According to r²SCAN, RhAu<sub>4</sub>Zn<sub>5</sub> in P4/mmm, no. 123 has a volume of 15.1 Å³ per atom. At the PBEsol level, As<sub>4</sub>GeS<sub>8</sub> in F-43m, no. 216 shows a volume of 21.9 Å³ per atom. According to HSE06, TiGeO4 in I41/a has a volume of 9.4 Å³ per atom. According to r²SCAN, CaMgO<sub>2</sub> in Pmmn, no. 59 has a volume of 11.6 Å³ per atom. At the r²SCAN level, YTiP<sub>2</sub> in R-3m, no. 166 shows a volume of 18.8 Å³ per atom. At the MACE-MPA-0 (machine-learned potential) level, BaNbNO<sub>2</sub> in P4mm, no. 99 shows a volume of 14.9 Å³ per atom. At the r²SCAN level, WNiP<sub>8</sub> in P-31c, no. 163 shows a volume of 14.7 Å³ per atom. At the r²SCAN level, AcAuSbH in P3m1, no. 156 shows a volume of 22.5 Å³ per atom. At the rVV10 level, TaCoSe<sub>5</sub> in Cmcm, no. 63 ([100] axis strained uniaxially by +0.75%) shows a volume of 21.7 Å³ per atom. At the r²SCAN level, SrCO<sub>3</sub> in R3m, no. 160 shows a volume of 12.8 Å³ per atom. Experimentally, SrCO3 (Pnma) has a volume of 12.84 Å³/atom (diffraction). According to r²SCAN+rVV10, NaHgUBr<sub>6</sub> in P-31c, no. 163 has a volume of 35.5 Å³ per atom. At the r²SCAN level, BaCo2F6 in P-31m (+2.4% uniaxial strain along [11-20]) shows a volume of 15.7 Å³ per atom. At the PBEsol level, Zr<sub>3</sub>Ru<sub>6</sub>SnGe<sub>2</sub> in Immm, no. 71 shows a volume of 15.4 Å³ per atom. At the r²SCAN level, tetragonal Cs3MnH5 in No. 140 shows a volume of 24.2 Å³ per atom. According to r²SCAN+rVV10, RbAtF in I4/mmm has a volume of 31.1 Å³ per atom. According to r²SCAN, LaY2Mn4Sn4 in Immm has a volume of 23.5 Å³ per atom. At the Stillinger-Weber (force field) level, HgZn<sub>3</sub>S<sub>4</sub> in P-4m2, no. 115 shows a volume of 21.0 Å³ per atom. According to r²SCAN+rVV10, PdZrTe<sub>2</sub> in P2<sub>1</sub>/c, no. 14 has a volume of 27.0 Å³ per atom. According to HSE06, YV3O9 in P21/m has a volume of 12.6 Å³ per atom. At the optPBE-vdW level, CaPtMnSi<sub>2</sub> in I-4m2, no. 119 shows a volume of 16.9 Å³ per atom. According to r²SCAN, Ba<sub>4</sub>MgIn<sub>2</sub> in R-3m, no. 166 has a volume of 44.2 Å³ per atom. At the r²SCAN level, NbRu3 in I4/mmm shows a volume of 14.6 Å³ per atom. According to HSE06, Ca4Cu8GaGeAs6 in I-42m has a volume of 17.7 Å³ per atom. At the r²SCAN level, La<sub>6</sub>AgAl<sub>2</sub> in Immm, no. 71 shows a volume of 32.1 Å³ per atom.